DFT results

ScMg2Sn (P4/mmm) | Ziman's formula (on r2SCAN's electron-phonon coupling, with PBEsol's spin-orbit correction) | rise of the phonon-limited resistivity with temperature at 300 K in r2SCAN, with any correction for spin-orbit coupling: 0.370 % per K
Ba2Mo2F11 (P32) | r2SCAN+U | mean Bader basin volume (Ba): 25.5 Å³ | mean Bader basin volume (Mo): 11.8 Å³ | mean Bader basin volume (F): 15.1 Å³
orthorhombic SrAg2SnS4 (I222, #23) | HSE06 with spin–orbit coupling | undoped conductivity over relaxation time (600 K): 5.7e-05 ×10¹⁸ per Ω m s | undoped conductivity over relaxation time (900 K): 0.0037 ×10¹⁸ per Ω m s
hexagonal Dy3Ni7B2 (P63/mmc, #194) | r2SCAN | bulk modulus: 151 GPa
CuInSO (C2/m) | AM05 | energy of formation: -0.7 eV per atom
orthorhombic SrAu3Al2 (Cmcm, #63) | r2SCAN | volume: 21 Å³ per atom
SrCaIn2Br6 (R3) | HSE06 | computed band gap: 4.2 eV
Zr6TiIn5 (P2/m) | r2SCAN | bulk modulus: 100 GPa
ScSb0.233As0.767 (Fm-3m, #225), random mixed crystal | r2SCAN+rVV10 | energy of formation: -1.5 eV per atom
tetragonal AgLa2Zn3Al4 (P-4m2, #115) | r2SCAN | volume: 20 Å³ per atom
rhombohedral Au3Al2 (R-3m, #166), neutral point defect Al_Au (12-fold site), supercell of 35 atoms, under gold-rich conditions | SOGGA (remark: doubtful: it includes the strain energy of another functional's geometry) | defect formation energy: 0.5 eV
orthorhombic RuB2 | r2SCAN | shear modulus: 181 GPa | Young's modulus: 451 GPa [lab value: Young's modulus = 366 GPa (polycrystal, nanoindentation)]
tetragonal Cu6TaVTe8 (P-4m2, #115) | PBEsol (remark: doubtful) | static permittivity: 12
tetragonal ScNi4H4 (I4/m, #87) | r2SCAN | energy of the cheapest swap of two unlike atoms: 1.73 eV
Mg2Sn3O8 (P4332) | G0W0 with spin-orbit coupling | computed band gap: 5.0 eV
tetragonal SrLa2Au2 (P4/mbm, #127) | r2SCAN | field gradient Vzz (Sr): 6.02 ×10²¹ V/m² | field gradient's asymmetry (Sr): 0.00 | quadrupole coupling size (Sr): 44.4 MHz | highest NQR line (Sr): 7.40 MHz | field gradient Vzz (La): 6.55 ×10²¹ V/m² | field gradient's asymmetry (La): 0.57
YWC2 (Pnma), (110) surface, 4.3 Å film | HSE06 (remark: doubtful: it includes the strain energy of another functional's geometry) | surface energy: 2.2 J/m²
tetragonal CrRhSbO6 (P42nm, #102) | r2SCAN with spin–orbit coupling | magnetic anisotropy constant: 0.18 MJ/m³ | magnetic anisotropy energy: 0.11 meV per magnetic atom | magnetic anisotropy field: 1.8 T | magnetic hardness parameter: 1.94 | bound on the energy product: 12 kJ/m³ | spin magnetisation: 0.24 T
tetragonal MgLa3Y2 (P4/mmm, #123), uniaxial strain ε = -0.75% along [110] | MACE-MPA-0 (machine-learned potential) | lowest optical phonon at the zone centre (negative if imaginary): 49.75 cm⁻¹
hexagonal LaAgSn (P-6m2, #187) | HSE06 | computed band gap: 0.0 eV
orthorhombic Ag3PO4 (Pmn21, #31) | HSE06 | electronic permittivity: 3.58 | refractive index: 1.89 | birefringence: 0.032 | reflectance below the gap: 0.095 | electronic polarisability: 12.4 Å³ per formula unit [lab value: Ag3PO4 (P-43n): refractive index = 1.975 (powder, at 589 nm, grain immersion in index oils)]
rhombohedral Y3AlO6 (R-3, #148), T = 300 K | r2SCAN | lattice thermal conductivity: 9.5 W/(m K) | isotopically pure lattice thermal conductivity: 9.5 W/(m K) | lattice thermal conductivity in 100 nm grains: 5.5 W/(m K) | lattice thermal diffusivity: 3.9 mm²/s | isochoric heat capacity: 2.46 MJ/(m³ K) | heat capacity weighted anharmonic linewidth percent of frequency: 1.6
orthorhombic Hf2TaIrO8 (Cmm2, #35) | LDA (remark: doubtful: it includes the strain energy of another functional's geometry) | energy of formation: -3.0 eV per atom
monoclinic Cu2Si2As3P (P21/m, #11) | G0W0 from r2SCAN | lifetime of electrons at 2 eV by G0W0: 6.7 fs | inelastic mean free path of electrons at 2 eV by G0W0: 3.0 nm | inelastic mean free path of electrons at 5 eV by G0W0: 1.3 nm | lifetime of holes at 2 eV by G0W0: 8.2 fs | inelastic mean free path of holes at 2 eV by G0W0: 2.4 nm